Simulation summary

We ran r2SCAN on intermetallic Ag14AuIn (No. 38) and found that its mean Bader charge (Ag) is 0.00 e, its mean Bader charge (Au) is -0.48 e and its mean Bader charge (In) is 0.55 e. We ran r2SCAN+U on sodium nickel cobalt fluoride (Na2NiCoF8) (No. 65) and found that its formation energy is -2.37 eV/atom. Measurements on Ag2BaS4Si (I-42m) find a smallest direct gap of 2.7 eV (powder, diffuse reflectance) and a band gap of 2.2 eV (powder, diffuse reflectance). We ran HSE06 on Ag2BaS4Si (No. 121) and found that its computed least direct gap is 2.63 eV, its computed band gap with spin-orbit coupling is 2.04 eV, its density is 4.55 g/cm³ and its energy above competing phases is -34 meV/atom. We ran r2SCAN+rVV10 on intermetallic Ba3Ag2Bi4 (No. 12) and found that its field gradient Vzz (Ag) is 6.03 ×10²¹ V/m² and its field gradient's asymmetry (Ag) is 0.28. We ran r2SCAN with HSE06 band edges on the Al_Sc defect in orthorhombic perovskite scandium aluminate (remark: further charges may be stable) and found that its emission width at 300 K (electron capture at charge +1) is 0.81 eV. We ran HSE06 on LiAgPtF6 (P-31c) and found that its computed band gap is 3.55 eV. We ran r2SCAN on Mg2OSe (No. 59) and found that its electron Frohlich coupling is 1.21, its electron polaron binding is 63 meV, its electron polaron mass is 0.31 m_e, its hole Frohlich coupling is 2.78, its hole polaron binding is 148 meV and its mean longitudinal polar phonon is 51 meV. When In2SSe2 (No. 12) is calculated with r2SCAN+rVV10, the rms displacement at 298 K (In, a) is 0.147 Å, the rms displacement at 298 K (In, b) is 0.109 Å, the rms displacement at 298 K (In, c) is 0.115 Å, the rms displacement at 298 K (Se, a) is 0.135 Å, the rms displacement at 298 K (Se, b) is 0.111 Å and the rms displacement at 298 K (Se, c) is 0.114 Å. We ran rVV10 on intermetallic LaInAl (No. 194) and found that its formation energy is -0.44 eV/atom. When La2Ru2Al3 (C2/m) is calculated with r2SCAN, the resistivity times mean free path along worst axis is 28.7 ×10⁻¹⁶ Ω m². We ran r2SCAN on Al2K2O7Sb2 (No. 164) and found that its electrons per atom (filled shells, K 3p) is 6.0, its band centre from the valence band top (filled shells, K 3p) is -11.67 eV, its electrons per atom (filled shells, Al 3p) is 0.7, its band centre from the valence band top (filled shells, Al 3p) is -3.05 eV, its electrons per atom (filled shells, Sb 5s) is 1.4 and its band centre from the valence band top (filled shells, Sb 5s) is -5.68 eV. We ran r2SCAN+rVV10 shifted to the HSE06 gap on potassium lithium titanium selenide (K2Li2TiSe4) (No. 121) and found that its refractive index at 589 nm (across c) is 2.09 and its refractive index at 589 nm (along c) is 2.03. We ran r2SCAN+rVV10 on palladium bromide (No. 15) (at 300 K) and found that its cubic forces at classical thermal displacements percent of harmonic is 20, its four phonon percent of heat carrying phonons scattering is 21 and its tunnelling percent of conductivity is 4. We ran r2SCAN on intermetallic ZrTi2Bi (No. 63) and found that its electrons per atom (filled shells, Zr 4d) is 3.2, its band centre from the Fermi level (filled shells, Zr 4d) is -2.12 eV, its electrons per atom (filled shells, Ti 3d) is 3.0, its band centre from the Fermi level (filled shells, Ti 3d) is -1.37 eV, its electrons per atom (filled shells, Bi 6s) is 1.6 and its band centre from the Fermi level (filled shells, Bi 6s) is -12.13 eV. When As2C4F18N2Zn (No. 14) is calculated with HSE06, the computed least direct gap is 8.20 eV and the computed band gap with spin-orbit coupling is 8.18 eV. When CaMgVI6 (P312) (+1% biaxial strain in the (0001) plane) is calculated with TM, the largest spin moment on one atom is 2.594 μB.